Computed values

With r2SCAN, we obtain for Zr3FeAl3Ge2 (space group P-62m, hexagonal) a net spin moment of 0.00 μB per atom.

With vdW-DF3-opt2, we obtain for BiICl2 (space group C2, monoclinic) a density of 4.71 g/cc.

With HSE06, we obtain for Ba2B3S6Br (space group R32, rhombohedral) (remark: without LO-TO splitting) a top zone-centre optical mode of 957 cm-1.

With PBEsol, we obtain for delafossite cuprous aluminate (space group R-3m, rhombohedral) (at 16 gigapascals) a lowest Γ-point phonon frequency excluding acoustic modes (imaginary reported as negative) of 140.5 cm-1, an average high-frequency dielectric constant of 5.870, an average lattice thermal conductivity at 300 K of 94.39 W/(m K), a κ_L perpendicular to c at 300 K of 92.88 W/(m K), an average κ_L at 300 K (isotopically pure) of 96.24 W/(m K) and an isotropically averaged refractive index n(λ → ∞) of 2.423. Measurements on CuAlO2 (R-3m) at ambient pressure find an electronic permittivity of 5.1 (single crystal, in the basal plane, fit to refractive-index dispersion from interference fringes). Measurements on CuAlO2 (delafossite, R-3m) at ambient pressure find a thermal conductivity of 3.5 W/(m K) (298 K, bulk material) and a thermal conductivity of 3.5 W/(m K) (298 K).

With r2SCAN, we obtain for NiScTe (space group Pnma) an atomic volume of 18.0 Å³ per atom.

Calculations on La2BeP4 (space group I-42d) with r2SCAN yield an atomic volume of 21.6 Å³ per atom.

With r2SCAN, we obtain for CaIrBO5 (space group C2/c, monoclinic) a density of 6.44 g/cc, a crystal binding energy relative to isolated atoms of 5.70 eV per atom and a density of states at the Fermi energy of 0.144 per eV per atom.

With r2SCAN+rVV10, we obtain for LaCuP (space group P-6m2, hexagonal) an atomic volume of 19.9 Å³ per atom.

Calculations on YGa2 (space group P6/mmm, hexagonal) with PBEsol yield an electronic DOS in a window of about ±0.2 eV centered on the Fermi energy of 0.411 states/eV per atom, a mean carrier speed at the Fermi energy of 6.398 10⁵ m/s, an intraband plasma frequency ω_p (isotropic average) of 4.879 eV, a basal-plane Drude plasma energy ħω_p of 5.159 eV, an ω_p ∥ c of 4.266 eV and a direction-averaged resistivity scaling figure of merit (ρ_0λ) of 14.40 10⁻¹⁶ Ω m².

With HSE06, we obtain for Nb2Sb3O8(BO3) (space group P-1, triclinic) a theoretical minimum vertical gap between the valence and conduction bands of 3.59 eV.

Calculations on CsWB3O8 (space group P1, triclinic) with r2SCAN yield an atomic volume of 15.5 Å³ per atom.

With r2SCAN, we obtain for W4Ga (space group R-3m, rhombohedral) a K_0 of 273 GPa.

With r2SCAN+rVV10, we obtain for CsRbO (space group R-3m) an atomic volume of 29.0 Å³ per atom.

With LDA, we obtain for fluorite-type strontium fluoride (remark: without LO-TO splitting) a top zone-centre optical mode of 303 cm-1. When SrF2 (Fm-3m) is measured, the highest zone-centre phonon is 383 cm⁻¹ (fluorite, 300 K).

With PBEsol, we obtain for D022 TaAl3 (space group I4/mmm) (-3.6% biaxial strain in the (110) plane) (remark: doubtful) an intrinsic resistivity at 300 K of 21.6 micro-ohm cm. Experimentally, unstrained TaAl3 (I4/mmm) has a resistivity of 141.9 μΩ cm.

Calculations on SrPbMnO4 (space group P4/mbm) (double counting: following, kelvin: 600) with PBEsol+DMFT at 600 K, paramagnetic yield a paramagnetic bandgap E_g calculated with DMFT of 0.6 eV, a largest screened local moment along one axis from paramagnetic DMFT of 3.0 μ_B and a largest DMFT instantaneous local moment m_inst along the spin quantisation axis of 3.17 μ_B.